Crystal  Symmetry  Case  observed  Theory  Remark  Result
SmTe2  P4/nmm  -  -  r2SCAN+rVV10  4f levels left out  hull distance 16 meV atom⁻¹; DOS(EF) 0.18 per eV per atom; bare electronic specific heat coefficient γ 1.26 mJ/(mol K²); theoretical density 7.53 g/cm^3; ΔHf (incl. SOC) -1.445 eV/atom
tetragonal ordered Ta0.5Nb0.5Fe  P4/mmm, no. 123  -  -  r²SCAN  -  hull distance 71 meV atom⁻¹; E_coh 5.92 eV/atom; DOS(EF) 0.69 per eV per atom; bare electronic specific heat coefficient γ 3.24 mJ/(mol K²); theoretical density 11.07 g/cm^3; ΔHf (incl. SOC) 0.000 eV/atom
BaVS3  -  film, in (110) orientation,, about 11 Å thick, with Te for the outermost S  -  PBEsol+DMFT  -  electronic specific heat coefficient 29.360 mJ/(mol K²)
rhombohedral Pa6NpN12  R-3, no. 148  -  -  r²SCAN  -  phonon entropy Sph(50 K) 28 J/(mol K); phonon entropy Sph(100 K) 104 J/(mol K); phonon entropy Sph(200 K) 268 J/(mol K); phonon entropy Sph(298 K) 403 J/(mol K); phonon entropy Sph(600 K) 695 J/(mol K); phonon entropy Sph(1000 K) 927 J/(mol K)
trigonal Ru2CuAl9  P-3m1, no. 164  -  -  PBEsol+DMFT  -  electronic specific heat coefficient 8.32 mJ/(mol K²)
MgPtZn  Amm2  -  -  r²SCAN  -  hull distance 49 meV atom⁻¹; E_coh 3.59 eV/atom; DOS(EF) 0.24 per eV per atom; bare electronic specific heat coefficient γ 1.68 mJ/(mol K²); theoretical density 10.35 g/cm^3; ΔHf (incl. SOC) -0.610 eV/atom
rock-salt HfC  Fm-3m, no. 225  -  linear thermal expansion coefficient = 6.59 10⁻⁶/K (298 to 885 K), heat capacity = 38.1 J/(mol K) (298 K), standard entropy = 41.21 J/(mol K) (298 K)  PBEsol  -  average linear CTE at room temperature 5.345 ppm/K; mean Gruneisen parameter ⟨γ⟩ (300 K) 1.603; constant-pressure heat capacity at room temperature 37.90 J/(mol K); third-law entropy at 298.15 K 38.84 J/(mol K)
rhombohedral NbS2  R3m, no. 160  -  NbS2 (phase not stated): cohesive energy = 5.68 eV per atom, Sommerfeld coefficient = 10.71 mJ/(mol K²), density = 4.4 g/cm³  r2SCAN+rVV10  -  hull distance 28 meV atom⁻¹; E_coh 5.51 eV/atom; DOS(EF) 0.51 per eV per atom; bare electronic specific heat coefficient γ 3.57 mJ/(mol K²); theoretical density 4.43 g/cm^3
MoGeSi  P4/nmm  -  -  PBEsol+DMFT  -  electronic specific heat coefficient 1.029 mJ/(mol K²)
tetragonal Ni15Cu4Ge  P4/mmm, no. 123  -  -  r²SCAN  -  hull distance 51 meV atom⁻¹; E_coh 4.46 eV/atom; DOS(EF) 0.74 per eV per atom; bare electronic specific heat coefficient γ 34.8 mJ/(mol K²); theoretical density 9.31 g/cm^3
monoclinic Cu2NiSnO4  P2/m, no. 10  -  -  r2SCAN, quasi-harmonic to first order, at constant pressure, with the electrons' part, if any  -  Cp(300 K) from r2SCAN 158.4 J/(mol K)
hexagonal TbAuGe  P63mc, no. 186  -  -  r²SCAN  4f levels left out  hull distance 0.0 meV atom⁻¹; DOS(EF) 0.13 per eV per atom; bare electronic specific heat coefficient γ 0.90 mJ/(mol K²); theoretical density 11.32 g/cm^3; ΔHf (incl. SOC) -0.936 eV/atom
Ba2In7Si  P-4m2  -  -  r²SCAN  -  hull distance 64 meV atom⁻¹; E_coh 2.97 eV/atom; DOS(EF) 0.24 per eV per atom; bare electronic specific heat coefficient γ 5.6 mJ/(mol K²); theoretical density 6.25 g/cm^3
tetragonal La2Pt3ZnAl4  P-4m2, no. 115  -  -  r²SCAN  -  hull distance 17 meV atom⁻¹; E_coh 5.11 eV/atom; DOS(EF) 0.70 per eV per atom; bare electronic specific heat coefficient γ 16.6 mJ/(mol K²); theoretical density 8.76 g/cm^3; ΔHf (incl. SOC) -1.025 eV/atom
cubic Ni6In2N  Fm-3m, no. 225  -  -  r²SCAN  -  lowest zone-centre optic mode frequency (negative when imaginary) 95.45 cm⁻¹; average linear CTE at room temperature 11.39 ppm/K; mean Gruneisen parameter ⟨γ⟩ (300 K) 1.893; constant-pressure heat capacity at room temperature 210.06 J/(mol K); third-law entropy at 298.15 K 264.24 J/(mol K)
monoclinic KTlBi  C2/m, no. 12  -  -  r2SCAN+rVV10  -  hull distance 0.0 meV atom⁻¹; E_coh 2.27 eV/atom; DOS(EF) 0.40 per eV per atom; bare electronic specific heat coefficient γ 2.85 mJ/(mol K²); theoretical density 7.08 g/cm^3; ΔHf (incl. SOC) -0.349 eV/atom
cubic Sc4Ir7Ge6  Im-3m, no. 229  -  -  r²SCAN  -  phonon entropy Sph(50 K) 49 J/(mol K); phonon entropy Sph(100 K) 180 J/(mol K); phonon entropy Sph(200 K) 405 J/(mol K); phonon entropy Sph(298 K) 559 J/(mol K); phonon entropy Sph(600 K) 847 J/(mol K); phonon entropy Sph(1000 K) 1061 J/(mol K)
ScMnGe  Pnma  -  -  r²SCAN  -  hull distance 0.0 meV atom⁻¹; E_coh 4.40 eV/atom; DOS(EF) 0.64 per eV per atom; bare electronic specific heat coefficient γ 4.53 mJ/(mol K²); theoretical density 5.49 g/cm^3
tetragonal V5Si2As  I4/mcm, no. 140  -  -  r²SCAN  -  hull distance 45 meV atom⁻¹; E_coh 5.01 eV/atom; DOS(EF) 0.73 per eV per atom; bare electronic specific heat coefficient γ 13.76 mJ/(mol K²); theoretical density 6.07 g/cm^3
rhombohedral Pd2CuSn4  R-3m, no. 166  -  -  r²SCAN  -  hull distance 26 meV atom⁻¹; E_coh 3.85 eV/atom; DOS(EF) 0.38 per eV per atom; bare electronic specific heat coefficient γ 6.30 mJ/(mol K²); theoretical density 8.58 g/cm^3; ΔHf (incl. SOC) -0.259 eV/atom
LaPtAl3  I4mm  -  -  r²SCAN  -  hull distance 0.0 meV atom⁻¹; E_coh 5.00 eV/atom; DOS(EF) 0.48 per eV per atom; bare electronic specific heat coefficient γ 5.65 mJ/(mol K²); theoretical density 6.75 g/cm^3; ΔHf (incl. SOC) -0.919 eV/atom
orthorhombic Y2Rh2Si3  Cmcm, no. 63  -  -  r²SCAN  -  hull distance 96 meV atom⁻¹; E_coh 5.75 eV/atom; DOS(EF) 0.49 per eV per atom; bare electronic specific heat coefficient γ 8.12 mJ/(mol K²); theoretical density 6.33 g/cm^3
orthorhombic LaPtAu  Pmma, no. 51  -  -  r²SCAN  -  hull distance 23 meV atom⁻¹; E_coh 5.36 eV/atom; DOS(EF) 0.40 per eV per atom; bare electronic specific heat coefficient γ 2.82 mJ/(mol K²); theoretical density 12.9 g/cm^3; ΔHf (incl. SOC) -0.990 eV/atom
Ca2Ir3Al  R-3m  -  -  r²SCAN  -  hull distance 30 meV atom⁻¹; E_coh 5.50 eV/atom; DOS(EF) 0.62 per eV per atom; bare electronic specific heat coefficient γ 8.70 mJ/(mol K²); theoretical density 10.64 g/cm^3; ΔHf (incl. SOC) -0.640 eV/atom